Simulation summary

Formula, Symmetry, Functional, Result, lab value
spinel Na2WO4, -, r²SCAN, electronic permittivity 2.73; ionic permittivity 2.91; refractive index 1.65; birefringence 0.000; reflectance below the gap 0.061; electronic polarisability 8.20 Å³ per formula unit, "refractive index 1.679 (powder, at 589 nm, grain immersion)"
chalcopyrite MgSnAs2, -, r²SCAN and r²SCAN+rVV10, electronic permittivity 9.65; ionic permittivity 2.35; refractive index 3.11; birefringence 0.122; reflectance below the gap 0.263; electronic polarisability 19.4 Å³ per formula unit, -
Li2TaNbO6, R3, r²SCAN, "electronic permittivity 4.79; lowest optical vibration at Γ 150 cm⁻¹; highest vibration at Γ, with the longitudinal shift 902 cm⁻¹", -
alpha-Bi2O2(SeO3), Aem2, PBE0, electronic permittivity 4.24, -
Ba5SnTe6, C2/m, HSE06, electronic permittivity 6.41; refractive index 2.53; birefringence 0.005; reflectance below the gap 0.188; electronic polarisability 76.2 Å³ per formula unit, -
1:2 ordered perovskite Ba3CaNb2O9, -, HSE06, electronic permittivity 4.17; refractive index 2.04; birefringence 0.041; reflectance below the gap 0.117; electronic polarisability 27.1 Å³ per formula unit, -
LaCuZnAs2, P3m1, HSE06, electronic permittivity 15.2; refractive index 3.90; birefringence 0.197; reflectance below the gap 0.350; electronic polarisability 20.8 Å³ per formula unit, -
BaMg2Ga2N4, Cm, HSE06, electronic permittivity 5.48; refractive index 2.34; birefringence 0.042; reflectance below the gap 0.161; electronic polarisability 17.2 Å³ per formula unit, -
MgZn2IrO6, R3, HSE06, electronic permittivity 6.85; refractive index 2.62; birefringence 0.114; reflectance below the gap 0.200; electronic polarisability 16.5 Å³ per formula unit, -
AgGaSnSe4, I-4, HSE06, electronic permittivity 7.00; refractive index 2.65; birefringence 0.039; reflectance below the gap 0.204; electronic polarisability 29.5 Å³ per formula unit, -
Ni2In-type Rb2S, P63/mmc, r²SCAN and r²SCAN+rVV10, electronic permittivity 3.52; ionic permittivity 10.2; refractive index 1.88; birefringence 0.045; reflectance below the gap 0.093; electronic polarisability 10.4 Å³ per formula unit, -
BiNbO4, C2/c, r²SCAN, electronic permittivity 6.14; ionic permittivity 53.8; refractive index 2.48; birefringence 0.207; reflectance below the gap 0.181; electronic polarisability 11.9 Å³ per formula unit, -